Computed values

Al2Na2Se3 [C2/m] by r2SCAN → electron density of states mass 0.96 m_e, effective density of conduction states at 300 K 2.4e+19 per cm³, distance to the next conduction band 0.44 eV, hole mass 0.76 m_e, hole density of states mass 2.0 m_e, effective density of valence states at 300 K 7.1e+19 per cm³
Ga4Pd5Ba2 [Fmmm] by r2SCAN → electrons per atom (filled shells, Ga 4p) 2.2, band centre from the Fermi level (filled shells, Ga 4p) -2.81 eV
MgHgTe2 [Pmn21] by r2SCAN+rVV10 and r2SCAN → largest longitudinal e 0.16 C/m², largest longitudinal d 4.6 pC/N, largest shear d 8.4 pC/N, size of hydrostatic d 0.2 pC/N, largest longitudinal g 42.2 mV m/N, largest thickness coupling k2 0.4 %
BiLi9Sb2 [Immm] by LDA → formation energy -0.66 eV/atom
MgRh4Zn3 [R-3m] by r2SCAN → interband ε2 (0.5 eV) 43, interband ε2 (0.75 eV) 24, interband ε2 (1 eV) 17, interband ε2 (1.25 eV) 11, interband ε2 (1.5 eV) 8.5, interband ε2 (2 eV) 9.6
Ca2GeSe4 [Ama2] by HSE06 → calculated band gap 2.51 eV
Zn2Pt2LaBa(0001) [P-3m1], top layer half a layer of Ba, then Zn by r2SCAN → surface energy 0.76 J/m2
La3Ge2Si4 [C2/m] by r2SCAN → field gradient Vzz (Ge) -9.68 ×10²¹ V/m², field gradient's asymmetry (Ge) 0.53, quadrupole coupling size (Ge) 45.9 MHz, highest NQR line (Ge) 7.47 MHz
Sn2Ga3RuSc3 [P-62m], 99Ru Mössbauer spectrum by r2SCAN → isomer shift against Ru metal (Ru) -0.24 mm/s, quadrupole coupling (Ru) 0.12 mm/s, field gradient Vzz (Ru) 1.60 ×10²¹ V/m², field gradient's asymmetry (Ru) 0.00
beta-FeB [Pnma] by HSE06 → lattice constant a 5.646 Å, lattice constant b 2.963 Å, lattice constant c 4.229 Å [expt.: a = 5.501, b = 2.948, c = 4.06 Å (powder X-ray diffraction, on the paper's own axes)]
VMg14SrO16 [Pmmm] by r2SCAN+U → electron density of states mass 0.36 m_e, effective density of conduction states at 300 K 5.4e+18 per cm³, distance to the next conduction band of its spin 1.82 eV, hole mass 41 m_e, hole density of states mass 19 m_e, effective density of valence states at 300 K 2e+21 per cm³
scheelite-type BiLiF4, O-for-F substitution, 1 out of 16 by r2SCAN → substitution energy 3.84 eV